How well do first-principles methods describe coesite (SiO2) (C2/c)?

Mean speed of sound. Calculations give 5.15 km/s with r2SCAN. Experiment gives 5.042 km/s (measured elastic constants).

Heat capacity at 300 K. Calculations give 45.3 J/(K mol SiO2) with PBEsol, quasi-harmonic to first order, at constant pressure, with the electrons' part, if any, 44.1 J/(K mol SiO2) with first-order quasi-harmonic phonons in HSE06 (with r²SCAN's k-mesh correction) and 44.1 J/(K mol SiO2) with r²SCAN, quasi-harmonic to first order, at constant pressure, with the electrons' part, if any. Experiment gives 42.79 J/(mol K) (heat capacity, coesite, 298 K).